Calculated properties

* ordered ZnIn₀.₅Ga₀.₅Cl₃ (C2/c, #15): r2SCAN+rVV10 ΔH_f -1.18 eV per atom
* C10H7CuN7O (P-1): r2SCAN+rVV10 shifted to the HSE06 gap n (λ = 589 nm, E at 49° to b) 1.56, refractive index at 589 nm at 39° to the c axis 1.84, n (λ = 589 nm, E at 47° to b) 1.89
* Ag₃VSe₂S₂ (Cmm2, #35): r2SCAN with spin–orbit coupling spin-orbit-induced spin splitting in the valence band 9 meV, α (VB spin splitting) 0.22 eV Å, conduction-band spin splitting 0.00 meV
* MgP₂ (P4₃2₁2, #96), point defect Hᵢ, in the growth that favours it most: r2SCAN with HSE06 band edges ΔE_f(q = +1) with the Fermi energy at the VBM 0.33 eV, ΔE_f(q = 0) with the Fermi energy at the VBM 2.35 eV, ΔE_f(q = -1) with the Fermi energy at the VBM 2.87 eV
* Sc₂MgRh₃ (P-3m1, #164): r2SCAN volume-specific absorption cross-section σ_abs/V of a small sphere in H₂O (400–700 nm) 23 μm²/μm³, volume-specific absorption cross-section σ_abs/V of a small sphere in H₂O (700–1350 nm) 4.6 μm²/μm³
* AgHg₂AlS₄ (I-42m, #121), point defect N_S: DD-RSH-CAM (remark: further charges may be stable) trap level E_t − E_v (-/+) 0.83 eV, trap depth E_c − E_t (-/+) 1.17 eV
* MgCd₅Te₆ (C222, #21): r2SCAN lowest zone-center optical phonon frequency (negative if imaginary) 35.50 1/cm
* W₂TiTe₆ (P-6m2, #187): PET-OMat-S (machine-learned potential) (remark: doubtful: it includes the strain energy of another functional's geometry) ΔH_f -0.24 eV per atom
* La₂MgCrO₆ (C2/m, #12): r2SCAN+U (remark: without LO-TO splitting) highest optical phonon frequency at Γ 731 1/cm
* scheelite-type CaMoO4 (I41/a): PET-OMat-S (machine-learned potential) volume per atom 13.4 A^3/atom; vs lab value: volume 12.99 Å³/atom (298 K, diffraction)
* CaLaRh₂Al₄ (Amm2, #38): r2SCAN hyperbolic spectral bandwidth Δ(ħω) 0.00 eV, avg. Im ε_inter for λ from 800 to 2500 nm 39
* BaMg2Sb2 (P-3m1): HSE06 theoretical E_g 1.37 eV
* Be/AlAs(110): r2SCAN interfacial energy 1.78 J m-2
* SrAg4 (I4/mmm): r2SCAN bulk modulus B_0 58 GPa
* strontium yttrate (SrY₂O₄) (Fd-3m, #227), point defect Hᵢ, in the growth that favours it most: r2SCAN with HSE06 band edges defect formation energy E^f for a mid-gap Fermi level 1.08 eV
* Pd₅HgP (P4/mmm, #123): r2SCAN DOS at the Fermi level 0.35 per eV per atom
* C14H15N3 (P-1): r2SCAN+rVV10 shortest C–H bond length 1.08 Å, shortest C–N bond length 1.16 Å, NN C–C separation 1.37 Å
* LaCu₂InSi (P4/nmm, #129): r2SCAN lightness in the CIE L*a*b* color space 75, a* -1, CIELAB b* 1, C*_ab 2
* PtTe (Cmcm, #63): r2SCAN shortest Pt–Te bond length 2.64 Å
* LiAcSbH (P3m1, #156): r2SCAN ⟨q_Bader⟩(Li) 0.85 e, ⟨q_Bader⟩(Ac) 1.81 e, ⟨q_Bader⟩(Sb) -1.91 e, ⟨q_Bader⟩(H) -0.75 e
* BaSb₃(110) (C2/m, #12), Sb-terminated, with Ba beneath: r2SCAN+rVV10 E_vac − E_F 3.60 eV
* Cu₂NiSnO₄ (P2/m, #10): r2SCAN+U theoretical minimum vertical gap between the valence and conduction bands 1.01 eV
* Ca₆ZnGa(100) (I4/mmm, #139), 10.5 Å film: HSE06 (remark: doubtful) electronic density of states near the Fermi level (within about 0.2 eV) 0.609 states/eV per atom
* AgAl₃As₂Se₂ (P-4m2, #115): r2SCAN+D3(BJ)-ATM theoretical E_g 1.71 eV